When ScPdSi (P-6m2) is calculated with GGA-PBEsol, the average volume per atom is 16.2 A^3/atom.
We ran r²SCAN on Li3PO4 (I-42m, No. 121) and found that its average volume per atom is 9.6 A^3/atom. Experimentally, Li3PO4 (Pnma) has a volume of 9.85 Å³/atom (diffraction).
When Hg3ZnS2Te2 (P3m1) is calculated with GGA-PBEsol, the average volume per atom is 28.3 A^3/atom.
When K4La3UTe8 (R-3m, No. 166) is calculated with r2SCAN+rVV10, the average volume per atom is 38.1 A^3/atom.
We ran SevenNet-0+D3(BJ) (machine-learned potential) on TaNb2Se6H3 (Cm, No. 8) and found that its average volume per atom is 18.2 A^3/atom.
When C12H16Cl4N2O6Pt (P-1, No. 2) is calculated with LDA, the average volume per atom is 9.7 A^3/atom. In experiments on C12H16Cl4N2O6Pt (P-1), the volume is 11.36 Å³/atom (173 K, diffraction).
When Tm10Pb4C3 (I4/mmm, No. 139) is calculated with r²SCAN, the average volume per atom is 23.4 A^3/atom.
We ran r²SCAN on Ta3GaN (Pm-3m, No. 221) and found that its average volume per atom is 15.0 A^3/atom.
When PtAu2Bi4 (Cmmm) is calculated with r2SCAN+rVV10, the average volume per atom is 27.0 A^3/atom.
We ran HSE on RbKH2I4 (I222) and found that its average volume per atom is 37.9 A^3/atom.
When Nb4GeC3 (P63/mmc, No. 194) is calculated with r²SCAN, the average volume per atom is 12.8 A^3/atom.
When Pt11In5 (P2/m, No. 10) is calculated with r²SCAN, the average volume per atom is 16.5 A^3/atom.
When pyrite-type RuS2 (Pa-3) is calculated with revPBE, the average volume per atom is 15.2 A^3/atom. Experiment gives RuS2 (Pa-3) a volume of 14.72 Å³/atom (diffraction).
When Sn(SeO4)2 (P-3) is calculated with HSEsol, the average volume per atom is 14.2 A^3/atom.
When In2Ga3AlAs6 (C222, No. 21) (+1.5% biaxial strain in the (001) plane) is calculated with PET-MAD-S 1.6 (machine-learned potential), the average volume per atom is 25.0 A^3/atom.
When MnGa2S3O (P1, No. 1) is calculated with GGA-PBEsol, the average volume per atom is 19.0 A^3/atom.
We ran LDA on Ag2HfBr6 (P-31m, No. 162) and found that its average volume per atom is 26.5 A^3/atom.
We ran r²SCAN on Ta4NiGa (I422, No. 97) and found that its average volume per atom is 16.1 A^3/atom.
When Mg2TeS (Pna21, No. 33) is calculated with r2SCAN+rVV10, the average volume per atom is 27.4 A^3/atom.
When RbClF (I4/mmm, No. 139) is calculated with r2SCAN+rVV10, the average volume per atom is 24.0 A^3/atom.
When Sr4Zr3O10 (I4/mmm, No. 139) (+2% uniaxial strain along [110]) is calculated with PET-MAD-S 1.6 (machine-learned potential), the average volume per atom is 14.9 A^3/atom.
When ScMg3Ag2 (P63/mmc, No. 194) is calculated with r²SCAN, the average volume per atom is 20.1 A^3/atom.
We ran r²SCAN on Ba3InN (Pm-3m, No. 221) and found that its average volume per atom is 35.1 A^3/atom.
When BaCaMgAsP (Cmc21, No. 36) is calculated with r2SCAN+rVV10, the average volume per atom is 27.2 A^3/atom.
We ran GGA-PBEsol on Ca2Au3Ag (Fmmm, No. 69) and found that its average volume per atom is 22.0 A^3/atom.
We ran r²SCAN on Ti2Pt2S7Te (Cm, No. 8) and found that its average volume per atom is 20.6 A^3/atom.
We ran r2SCAN+U+rVV10 on Ag3MoBr2Cl6 (C2/m, No. 12) and found that its average volume per atom is 24.1 A^3/atom.
When Fe2PdAg (P4/mmm) is calculated with r²SCAN, the average volume per atom is 14.2 A^3/atom.
We ran r²SCAN on LaMg3In2 (Immm, No. 71) and found that its average volume per atom is 26.3 A^3/atom.
When LiThNTe (R-3m, No. 166) is calculated with r²SCAN, the average volume per atom is 21.6 A^3/atom.
We ran HSE06+D3 on HfMoO5 (Pnma, No. 62) and found that its average volume per atom is 18.7 A^3/atom.
We ran r²SCAN on FeNi8Pt2 (C2/m) and found that its average volume per atom is 11.6 A^3/atom.